Task: give the experimental result for Lu3Fe5O12 (garnet, Ia-3d, Z = 8, X-ray diffraction).
Answer: volume of the unit cell 1856 Å³, or 11.60 Å³ per atom

Task: give the experimental result for K2SeBr6 (K2PtCl6 type, Fm-3m, Z = 4).
Answer: volume of the unit cell 1112 Å³, or 30.89 Å³ per atom

Task: give the experimental result for CsCl (CsCl type, Pm-3m, Z = 1, from d-spacing of (100), powder X-ray diffraction).
Answer: volume of the unit cell 69.93 Å³, or 34.97 Å³ per atom

Task: give the experimental result for Al3Er (ordered Cu3Au type, Pm-3m, 4 atoms per cell).
Answer: volume of the unit cell 74.83 Å³, or 18.71 Å³ per atom

Task: give the experimental result for CaCO3 (R-3c, hexagonal axes, Z = 6, diffraction).
Answer: volume of the unit cell 368.1 Å³, or 12.27 Å³ per atom

Q: What volume of the unit cell has been measured for PuB2 (hexagonal, P6/mmm, Z = 1)?
A: 34.7 Å³, or 11.57 Å³ per atom.

Q: What volume of the unit cell has been measured for KBi2 (Fd-3m, 24 atoms per cell)?
A: 863.4 Å³, or 35.98 Å³ per atom.

Q: What volume of the unit cell has been measured for Rb2PuCl5 (Pnma, Z = 4, diffraction)?
A: 953.9 Å³, or 29.81 Å³ per atom.

Task: give the experimental result for LaNi5 (CaCu5 type, P6/mmm, 6 atoms per cell).
Answer: volume of the unit cell 86.72 Å³, or 14.45 Å³ per atom

Task: give the experimental result for Sr2RuO4 (K2NiF4 type, I4/mmm, 14 atoms per cell).
Answer: volume of the unit cell 191.1 Å³, or 13.65 Å³ per atom

Task: give the experimental result for LuFe2Ge2 (ThCr2Si2-type tetragonal, I4/mmm, 10 atoms per cell, X-ray powder diffraction refinement).
Answer: volume of the unit cell 159.2 Å³, or 15.92 Å³ per atom

Q: What volume of the unit cell has been measured for K2PdBr4 (P4/mmm, Z = 1, diffraction)?
A: 236.5 Å³, or 33.79 Å³ per atom.

Task: give the experimental result for BaVS3 (hexagonal, P63/mmc, Z = 2, X-ray diffraction).
Answer: volume of the unit cell 220.6 Å³, or 22.06 Å³ per atom

Task: give the experimental result for DyCuSn (CaIn2 type, P63/mmc, Z = 2).
Answer: volume of the unit cell 127.1 Å³, or 21.18 Å³ per atom

Q: What volume of the unit cell has been measured for Fe3S4 (smythite, R-3m, hexagonal axes, Z = 3)?
A: 359.8 Å³, or 17.13 Å³ per atom.

Task: give the experimental result for SrCu4Sn2 (I4/mcm, Z = 4, single crystal, diffraction).
Answer: volume of the unit cell 521.3 Å³, or 18.62 Å³ per atom

Task: give the experimental result for CuGaSe2 (chalcopyrite, I-42d, 16 atoms per cell).
Answer: volume of the unit cell 345.5 Å³, or 21.59 Å³ per atom

Task: give the experimental result for K8NbAs5Pb (C2/c, 120 atoms per cell, 293 K, diffraction).
Answer: volume of the unit cell 3951 Å³, or 32.93 Å³ per atom

Task: give the experimental result for NpCoGa5 (HoCoGa5 type, P4/mmm, 7 atoms per cell).
Answer: volume of the unit cell 121.8 Å³, or 17.41 Å³ per atom

Task: give the experimental result for Fe3C (Pnma, Z = 4, 340 K, diffraction).
Answer: volume of the unit cell 155.3 Å³, or 9.70 Å³ per atom

Task: give the experimental result for NiBr2 (trigonal, R-3m, hexagonal axes, 9 atoms per cell).
Answer: volume of the unit cell 219.8 Å³, or 24.42 Å³ per atom

Task: give the experimental result for LiIO3 (P42/n, Z = 8, diffraction).
Answer: volume of the unit cell 579.5 Å³, or 14.49 Å³ per atom

Q: What volume of the unit cell has been measured for Sc5Rh4Si10 (Sc5Co4Si10 type, P4/mbm, 38 atoms per cell)?
A: 612.5 Å³, or 16.12 Å³ per atom.

Task: give the experimental result for Li5SbO5 (C2/m, 22 atoms per cell, diffraction).
Answer: volume of the unit cell 212.1 Å³, or 9.64 Å³ per atom